CsPd₂F₅ [Imma] by r2SCAN => calculated band gap 0.94 eV
LiCuAsP3 [Pc] by r²SCAN+rVV10 => calculated band gap 0.81 eV
Ta₆MoW₄Rh [Imm2] by PBEsol => calculated band gap 0.00 eV
C₁₀H₁₂O₈ [P1̄] by HSE06 => calculated band gap 4.55 eV
ordered In₀.₄Ga₀.₆P₀.₄As₀.₆ [R3m] by HSE06 => calculated band gap 0.89 eV
AcAg₂HgF₈ [P1̄] by HSE06 => calculated band gap 0.05 eV
PdSn₃Bi₃ [I4mm] by AM05 => calculated band gap 0.00 eV
Sr₂As₂O₇ (strontium pyroarsenate) [C2/m] by HSE06 => calculated band gap 5.54 eV
Ta₂Nb₂Pt [Cm] by optB86b-vdW => calculated band gap 0.00 eV
CsH₅P₂O₆ [C2/c] by GW (G0W0 from r²SCAN) => calculated band gap 10.10 eV
Sc₆PtAs₂ [P6̄2m] by r2SCAN => calculated band gap 0.00 eV
AgTlMnTe₂ [F222], at 2 GPa by evGW0@r²SCAN => calculated band gap 1.39 eV
calcite-type cobalt(II) carbonate by r²SCANh => calculated band gap 3.34 eV
Fr₆H₂BrCl₃ [Cm], +3% biaxial strain in the (100) plane by HSE06 => calculated band gap 3.53 eV
MnCrAsO6 [P42nm] by HSE06 => calculated band gap 1.97 eV
NdYbSe₃ [Cmcm] by HSE06 (remark: 4f levels left out) => calculated band gap 1.06 eV
TlBCl4 [P-421c] by HSE06 => calculated band gap 5.77 eV
ordered Ga₀.₅Al₀.₅N [R3̄m], at 1.5 GPa by HSE06 => calculated band gap 3.80 eV
TaCoIr2 [I-4m2] by HSE12s => calculated band gap 0.00 eV
K₃Cr(OH)₆ [R3̄c] by HSE06 => calculated band gap 4.64 eV
K₂BaThSe₄ [P2/m] by HSE06 => calculated band gap 2.72 eV
La₃HgO [Pm3̄m] by MVS => calculated band gap 0.00 eV
Sc₅Te [P4/mmm] by r2SCAN => calculated band gap 0.00 eV
TaCu₅ [P4/mmm] by LDA => calculated band gap 0.00 eV
AuAg5Zn6 [Cmmm] by LDA => calculated band gap 0.00 eV
ordered CaHf₀.₅Zr₁.₅Ir₂ [C222] by r2SCAN => calculated band gap 0.00 eV
ordered GeS₀.₅Se₀.₅ [R3̄m] by r2SCAN => calculated band gap 0.00 eV; vs experimental value: GeS0.5Se0.5 (alloy, Pnma): band gap = 1.38 eV (polarised absorption and photoreflectance)
AgCuHgSnTe4 [I-4] by HSE06 (remark: without spin-orbit coupling) => calculated band gap 0.29 eV
ZrTiTe₃ [Cmc2₁] by r²SCAN+rVV10 => calculated band gap 0.00 eV
LaSnS₃ [Pnma] by r2SCAN => calculated band gap 0.00 eV
ScGeIO₆ [P312], on the lattice of ScPbIO6 by HSE06 => calculated band gap 3.16 eV
BiSeBr (bismuth selenobromide) [P2₁/m] by rev-vdW-DF2 => calculated band gap 1.04 eV; vs experimental value: BiSeBr (Pnma): optical gap = 1.5 eV (light polarised E parallel to c)